We ran r2SCAN with HSE06 band edges on a F substitutional on O (F_O) in Bi7 O18 Ta3 (#1) (1a site at x = 0.32, y = 0.47, z = 0.93, growth conditions giving the lowest defect formation energy) and found that its formation energy for EF in the middle of the band gap is -0.12 eV.

We ran r2SCAN on a neutral W-site vacancy (V_W) in Fe4 Mn1 W1 (#216) (periodic cell with 24 atoms) and found that its N(E) within ~0.4 eV of EF is 0.657 states/eV per atom, its spin polarisation of the electronic states near the Fermi level is -16.84 % and its maximum site-projected spin moment is 3.650 μB.

When Ag1 Ga1 Se1 Te1 (#24) is calculated with r2SCAN+rVV10 and r2SCAN, the frequency ω of the strongest infrared-active mode is 224 1/cm, the integrated intensity of the strongest infrared absorption band is 146 km/mol, the summed IR intensity ΣI_IR is 600 km/mol and the maximum polar-mode LO frequency ωLO is 248 1/cm.

We ran HSE06 on Na3Nb3MoO12 (R-3) and found that its theoretical Eg (direct) is 4.83 eV.

We ran r2SCAN on Ca2 Ni1 Pd1 Sn4 (#38) and found that its density of states at the Fermi energy including spin-orbit interaction is 0.33 per eV per atom.

When Cr1 P2 Rb1 S4 Se3 (#5) is calculated with r2SCAN+rVV10, the selenium 4p band centre (filled states only, valence band top at zero) is -2.31 eV, the number of electrons in occupied 3p states per S atom is 4.6 and the sulfur 3p band centre (filled states only, valence band top at zero) is -2.55 eV.

We ran r2SCAN+rVV10 on C12H8CdI2N2 (C2/c) and found that its stiffness matrix element C46 is -0.3 GPa.

When a neutral Cu-site vacancy (V_Cu) in Cu2 Mg1 S4 Sb1 (#121) (32-atom supercell, elemental reference states) is calculated with MACE-MPA-0 (machine-learned potential), the formation energy E_f is 0.55 eV.

When Cu12 S13 Sb4 (#217) is calculated with r2SCAN, the density of states at the Fermi energy including spin-orbit interaction is 0.62 per eV per atom.

When Cu3 Ge4 Ir1 Y2 (#115) is calculated with r2SCAN, the mean atomic volume is 17.0 Å³ per atom.

When Li1 Ni1 Zn5 (#123) is calculated with PBEsol+DMFT, the maximum PM-phase persistent d-shell moment is 0.042 μB, the largest instantaneous d-shell magnetic moment is 0.861 μB and the mass enhancement factor is 1.064.

When a vanadium substitutional on Ga in Al1 F6 Ga1 (#148) is calculated with DD-RSH-CAM, the double donor level (2+/+) above Ev is 2.33 eV, the double donor level (2+/+) below Ec is 11.32 eV, the donor level (+/0) above Ev is 5.24 eV, the donor level (+/0) below Ec is 8.41 eV, the acceptor level (0/-) above Ev is 10.16 eV and the acceptor level (0/-) below Ec is 3.49 eV.

We ran r2SCAN on LaRu2As2 (I4/mmm) and found that its principal EFG component Vzz at the La site is -5.55 ×10²¹ V/m², its (Vxx − Vyy)/Vzz at the La site is 0.00, its absolute value of the nuclear quadrupole coupling constant of lanthanum is 27.7 MHz, its max. NQR freq. (La) is 5.93 MHz, its principal EFG component Vzz at the Ru site is 1.56 ×10²¹ V/m² and its (Vxx − Vyy)/Vzz at the Ru site is 0.00.

We ran N12 on Cu1 Ni3 Sn2 (#191) and found that its mean atomic volume is 15.7 Å³ per atom.

When F6 Sn1 Sr1 (#149) is calculated with r2SCAN, the pressure coefficient of the band gap dE_g/dP is 41.6 meV/GPa, the theoretical dE_g/d ln V is -0.93 eV, the theoretical V(∂Eg^dir/∂V) is -1.00 eV and the bulk modulus B is 22.4 GPa.

When Ag1 S2 Sc1 (#156) (start: r²SCAN) is calculated with G0W0 from r2SCAN, the lowest direct QP gap from one-shot GW starting from r2SCAN is 3.34 eV and the ΔEg (direct minus fundamental, G0W0 from r²SCAN) is 0.40 eV.

We ran r2SCAN+rVV10 on K2MnCr2Se6 (C2/m) and found that its energy above the ground-state hull is 0.0 meV/atom, its energy of cohesion is 3.66 eV/atom and its theoretical density is 4.39 g/cm^3.

We ran r2SCAN+rVV10 on a TiN(100) contact to single-layer ZrNCl and found that its unrelaxed W_sep is 0.799 J/m², its interface distance d is 2.769 Å, its work function Φ of the contact is 2.895 eV and its change in E_vac after adding the 2D layer is 1.720 eV.

We ran r2SCAN+rVV10 with HSE06 band edges on Pm-3m Ti3AlN(111) on R-3 MgPdF6(0001) (remark: this method failed a lab check: a barrier's change between two metals on one substrate) and found that its φBn is 0.738 eV and its φBp is 3.50 eV.

We ran r2SCAN on Cu2 Hf1 S1 Se1 Te1 (#12) and found that its Cu RMS displacement per axis at 0 K is 0.050 Å, its Hf RMS displacement per axis at 0 K is 0.033 Å, its Te RMS displacement per axis at 0 K is 0.036 Å, its Se RMS displacement per axis at 0 K is 0.042 Å and its S RMS displacement per axis at 0 K is 0.050 Å.

When Hg2 Pb2 S1 Se3 (#156) is calculated with GLLB-SC, the electron effective mass is 0.24 mₑ.

When Y7PS5 (C2/m) is calculated with r2SCAN, the maximum ρλ over the transport axes is 43.7 ×10⁻¹⁶ Ω m².

When O3 Rb2 Ti1 (#64) is calculated with r2SCAN, the mean on-site force constant Φii of Rb is 39 N/m, the mean on-site force constant Φii of Ti is 586 N/m and the mean on-site force constant Φii of O is 189 N/m.

We ran r2SCAN on Na1 Te3 V1 (#20) and found that its lowest ω_opt(Γ) (< 0 if imaginary) is -29.75 1/cm.

We ran r2SCAN+rVV10 shifted to the HSE06 gap on Au1 Pu1 Rb1 Se3 (#63) and found that its refractive index extrapolated to infinite wavelength is 3.09, its high-frequency dielectric constant ε∞ is 9.53, its index of refraction at 589 nm is 2.12, its long-wavelength birefringence is 0.989, its birefringence Δn at 589 nm is 1.299 and its photon energy hν at the 1 per micron onset of direct absorption is 0.91 eV.

We ran r2SCAN with HSE06 band edges on O vacancy in Ca3WO6 (P21/c) (site 4e at 0.17 0.18 0.45, in the growth that favours it most) (remark: further charges may be stable) and found that its formation energy for EF in the middle of the band gap is -0.51 eV.

We ran r2SCAN on Mn1 Pt1 Zn1 (#44) and found that its magnetization M is 0.00 μ_B/atom.

We ran r2SCAN on Zr5Te4 (I4/m) (+1.6% biaxial strain in the (001) plane) and found that its mean atomic volume is 25.9 Å³ per atom. In the lab, unstrained Zr5Te4 (I4/m) shows a volume of 24.74 Å³/atom (293 K, diffraction).

When a-SiAlOxNy (Si:Al = 80:20, O:N = 55:45) is calculated with r2SCAN with HSE06's shift (remark: a learned potential made the glass), the theoretical Tauc gap is 5.32 eV and the index of refraction at 633 nm is 1.762.

We ran r2SCAN on B1 N40 Ti32 (#1) (non-spin-polarized) and found that its theoretical density is 4.75 g/cm^3, its energy of cohesion is 6.48 eV/atom and its electronic DOS g(EF) is 0.226 per eV per atom.

We ran r2SCAN+rVV10 on the 119Sn Mössbauer spectrum of Br6 K2 Sn1 (#14) and found that its Sn IS vs. CaSnO3 or SnO2 is 1.05 mm/s, its quadrupole splitting (QS) at the Sn site is 0.07 mm/s, its principal EFG component Vzz at the Sn site is -0.88 ×10²¹ V/m² and its (Vxx − Vyy)/Vzz at the Sn site is 0.32.

When Fm-3m Fe3Al(110) on P-4m2 Si3Ge(112) [diamond structure (110)] is calculated with r2SCAN+rVV10, the shortest interatomic distance across the interface is 2.27 Å and the dipole potential step across the interface is 0.17 eV.